Computed values

Sc2BC2 [I4/mmm]
functional: DFT (r2SCAN)
plasma frequency ωp: 3.9 eV
r.m.s. band velocity at the Fermi level: 0.45 ×10⁶ m/s
logarithmic moment ωln of the Eliashberg function: 43 meV
Allen–Dynes root-mean-square phonon frequency ω2: 56 meV
λ⟨(ħω)²⟩: 960 meV²
phonon energy at 50% of the integrated e-ph coupling strength λ: 40 meV

1T-platinum ditelluride
functional: PBEsol + spin-orbit coupling
plasma frequency ωp: 4.5 eV
r.m.s. band velocity at the Fermi level: 0.64 ×10⁶ m/s
density of states at the Fermi level for both spins: 0.46 per eV per atom
λ: 0.35
λtr: 0.38
phonon energy at which the cumulative transport electron-phonon coupling reaches half its total: 14 meV
measured: plasma energy 3.43 eV (in the basal plane, at 10 K, from infrared reflectivity, on a single crystal)

D022 TaPd3 [I4/mmm]
functional: PBEsol + spin-orbit coupling
plasma frequency ωp: 4.4 eV
r.m.s. band velocity at the Fermi level: 0.57 ×10⁶ m/s
logarithmic moment ωln of the Eliashberg function: 16 meV
Allen–Dynes root-mean-square phonon frequency ω2: 18 meV
λ⟨(ħω)²⟩: 53 meV²
phonon energy at 50% of the integrated e-ph coupling strength λ: 16 meV

CaZnSn [P6₃mc, No. 186]
functional: DFT (r2SCAN)
plasma energy ħω_p along a: 1.8 eV
ħω_p,c: 1.3 eV

Ti₃Mn₂Ag [P4/mmm, No. 123]
functional: DFT (r2SCAN)
plasma energy ħω_p along a: 3.4 eV
ħω_p,c: 3.6 eV

Y3AlN [Pm-3m]
functional: DFT (r2SCAN)
plasma frequency ωp: 3.2 eV
r.m.s. band velocity at the Fermi level: 0.47 ×10⁶ m/s
density of states at the Fermi level for both spins: 0.40 per eV per atom
λ: 0.22
λtr: 0.24
phonon energy at which the cumulative transport electron-phonon coupling reaches half its total: 19 meV

C40 titanium disilicide
functional: DFT (r2SCAN)
plasma frequency ωp: 5.0 eV
r.m.s. band velocity at the Fermi level: 0.59 ×10⁶ m/s
density of states at the Fermi level for both spins: 0.39 per eV per atom
λ: 0.34
λtr: 0.34
phonon energy at which the cumulative transport electron-phonon coupling reaches half its total: 33 meV
measured: TiSi2 (Fddd): plasma energy 4.2 eV (optical)

RuPdP [F-43m, No. 216]
functional: DFT (r2SCAN)
plasma frequency ωp: 6.3 eV
r.m.s. band velocity at the Fermi level: 0.77 ×10⁶ m/s
logarithmic moment ωln of the Eliashberg function: 20 meV
Allen–Dynes root-mean-square phonon frequency ω2: 26 meV
λ⟨(ħω)²⟩: 140 meV²
phonon energy at 50% of the integrated e-ph coupling strength λ: 20 meV